r²SCAN+rVV10 run on CaPb3Se4 (Cmmm) finished: calculated band gap = 0.8 eV
r²SCAN run on LaMg2GaGe (I4mm) finished: net spin moment = 0.1 Bohr magnetons per atom
r²SCAN run on Cu2CaBaP2 (P-3m1) finished: barium 5d density of states at the Fermi energy per eV per barium atom = 0.47, calcium 3d density of states at the Fermi energy per eV per calcium atom = 0.048, copper 3d density of states at the Fermi energy per eV per copper atom = 0.050, phosphorus 3p density of states at the Fermi energy per eV per phosphorus atom = 0.098
r²SCAN run on ReNaRb2O4 (I-4) finished: cell volume per atom = 19 A^3/atom
TM run on Ag2FeGeSe4 (Pmn21) finished: highest spin magnetic moment among all atomic sites = 3.101 μB
r²SCAN with HSE06 band edges run on Al2GaP3 (Cc), Al(i), optimal growth conditions for forming the defect (remark: further charges may be stable) finished: formation energy in the +3 charge state with the Fermi level at the valence band maximum = 0.15 eV, formation energy in the +2 charge state with the Fermi level at the valence band maximum = 1.28 eV
PBEsol run on TiNi3 (Pm-3m), on the lattice of TiIr3 finished: calculated band gap = 0.0 eV
r²SCAN run on W4VSi3 (I4/mcm) finished: bulk modulus B = 277 GPa
r²SCAN run on BaZrSi3O9 (P-6c2), at 600 K finished: heat-carrier mean free path (median) = 8.0 nm, median phonon group velocity (heat-carrying modes) = 2.9 km s⁻¹, median τph (heat carriers) = 3.3 ps
r²SCAN run on zinc-blende BP (F-43m), uniaxially strained by +2% along [110], zero transverse strain finished: calculated band gap = 1.3 eV; vs expt.: unstrained BP (zincblende, F-43m): band gap 2.1 eV (300 K)
r²SCAN run on Ag4EuSb2 (R-3m) finished: europium 5d density of states at the Fermi energy per eV per europium atom = 0.30, europium 4f density of states at the Fermi energy per eV per europium atom = 0.55, silver 4d density of states at the Fermi energy per eV per silver atom = 0.021, antimony 5s density of states at the Fermi energy per eV per antimony atom = 0.013, antimony 5p density of states at the Fermi energy per eV per antimony atom = 0.18
r²SCAN run on Mg2Rb2S3(001) surface (C2/m) finished: surface ionization potential = 3.3 eV
r²SCAN+rVV10 run on Mo2WSe2S4(0001) surface (P3m1), terminated by Se over Mo, Se, S and Mo, from the bulk band edges finished: surface ionization potential = 5.3 eV
r²SCAN+rVV10 run on Os3AsP5 (Pmn21) finished: E_f = -0.5 eV/atom
r²SCAN run on Co6Nb5Ta2 (R-3m) finished: closest Co–Co contact distance = 2.42 Å, Nb–Co nearest-neighbor distance = 2.54 Å, Ta–Co nearest-neighbor distance = 2.66 Å, Ta–Nb nearest-neighbor distance = 2.75 Å
r²SCAN run on CuLuCaSe2S (Cmcm) finished: E_hull = 1 meV per atom, E_coh = 4.81 eV/atom, volumetric mass density = 6.06 g/cm^3
r²SCAN+rVV10 run on non-crystalline ZrLaAlHfOx (Zr:La:Al:Hf = 44:22:20:14) (remark: a learned potential made the glass; this method failed its lab check; its conductivities tend to be low) finished: Allen-Feldman thermal conductivity at 100 K = 0.414 W/(m·K), Allen-Feldman thermal conductivity at 150 K = 0.584 W/(m·K), Allen-Feldman thermal conductivity at 200 K = 0.709 W/(m·K), Allen-Feldman thermal conductivity at 250 K = 0.798 W/(m·K), Allen-Feldman thermal conductivity at 400 K = 0.938 W/(m·K), Allen-Feldman thermal conductivity at 500 K = 0.980 W/(m·K)
r²SCAN+U run on PbMoP2O8 (C2/c) finished: average net Bader charge per Pb atom = 1.55 e, average net Bader charge per Mo atom = 2.47 e, average net Bader charge per P atom = 3.89 e, average net Bader charge per O atom = -1.47 e
r²SCAN+rVV10 shifted to the HSE06 gap run on Rb2Nb2P2S11 (P21/m) finished: calculated energy difference ΔE (absorption onset minus band gap) = 0.66 eV, direct absorption edge (α = 10 μm⁻¹) = 3.14 eV, linear absorption coefficient (direct transitions, 589 nm) = 0.00 per μm, η_max of an ideal 0.5 μm thick solar cell (direct transitions only) = 8.4 %
PBEsol run on Ni2EuSi2 (I4/mmm) finished: ρ(300 K) = 22 micro-ohm cm
HSE06 + SOC run on CdY2Ge2 (P4/mbm) finished: ratio of electrical conductivity to relaxation time at room temperature without doping = 180 ×10¹⁸ per Ω m s, ratio of electrical conductivity to relaxation time at 600 K without doping = 180 ×10¹⁸ per Ω m s, ratio of electrical conductivity to relaxation time at 900 K without doping = 180 ×10¹⁸ per Ω m s
r²SCAN+U+rVV10 run on Ti2NaI6 (C2) finished: net spin moment = 0.3 Bohr magnetons per atom
r²SCAN run on NiGe2 (C2/m) finished: cell volume per atom = 15 A^3/atom
r²SCAN run on Au6Ag5Sb (Immm) finished: calculated band gap = 0.0 eV
r²SCAN run on Ir3Ti2Hf (P4/mmm) finished: shear elastic modulus = 86.0 GPa, E-modulus = 230 GPa, Poisson's ratio ν = 0.34, volumetric mass density = 15.1 g/cm^3, inverse volume compressibility = 237 GPa, A^U = 0.03
r²SCAN run on Ac2SrK3O6 (C2/m) finished: worst-axis resistivity scaling figure of merit ρ0 × λ = 278 ×10⁻¹⁶ Ω m², current spin polarisation P = -100 %
r²SCAN run on MnB4 (Immm) finished: shear elastic modulus = 258 GPa, E-modulus = 594 GPa, Poisson's ratio ν = 0.15, volumetric mass density = 4.48 g/cm^3, inverse volume compressibility = 278 GPa, A^U = 0.40; vs expt.: MnB4 (C2/m): density 4.45 g/cm³ (X-ray density); MnB4 (monoclinic, Peierls-distorted, P21/c): bulk modulus 254 GPa (synchrotron powder X-ray diffraction in diamond anvil cell)
Boltzmann transport with scattering in proportion to the density of states (r²SCAN's bands fitted to HSE06's, with spin-orbit coupling) run on Na2ZnSiTe4 (I-42m), temperature: 900, bands: hse06, doping: 19 finished: thermoelectric power for 10¹⁹ electrons/cm³ at 900 K in the DOS scattering model = -228 μV/K, S (p = 10¹⁹ cm⁻³, T = 900 K, 1/τ ∝ DOS) = 422 μV/K
r²SCAN+rVV10 run on SiH3I (P21/c) finished: E_f = -0.1 eV/atom
MACE-MPA-0+D3(BJ) (machine-learned potential) run on HgCdBe2Te4 (I-4) finished: elastic stiffness coefficient c44 = 31.83 GPa, ν_VRH = 0.324, longitudinal sound speed in the polycrystalline material = 3.596 km s⁻¹, shear sound speed (polycrystalline) = 1.836 km s⁻¹, θD from elastic constants = 202.1 K
PET-OMAD-S (machine-learned potential) run on PbZnCdMgS4 (I-4) finished: minimum optical phonon frequency ω_min at the Γ point (imaginary modes negative) = 52.82 cm⁻¹
GW (G₀W₀@r²SCAN) run on Al4C2SeS (I-4) finished: calculated band gap = 2.7 eV